DFT results

C2 N2 Zn1 (I$\bar{4}$2d), under 4 GPa
functional: HSE06+BSE
binding energy of the lowest Q = 0 exciton: 1.763 eV
589 nm refractive index with excitonic contributions included: 1.746
experiment: C2 N2 Zn1 (Pn-3m) at ambient pressure: refractive index = 1.47 (powder, at 589 nm, grain immersion in white light)

As2 Mg2 O7 (P$\bar{1}$)
functional: HSE06+BSE
binding energy of the lowest Q = 0 exciton: 1.144 eV
excitation energy of the lowest-lying bright excitonic state: 4.015 eV
589 nm refractive index with excitonic contributions included: 1.815

C2H6N10S2 (P-1), -1% biaxial strain in the (001) plane
functional: HSE06+BSE
binding energy of the lowest Q = 0 exciton: 1.317 eV
excitation energy of the lowest-lying bright excitonic state: 2.207 eV

Au1 F6 Ga1 Na2 (C2/m), +1% (100) biaxial strain
functional: HSE06+BSE
binding energy of the lowest Q = 0 exciton: 3.185 eV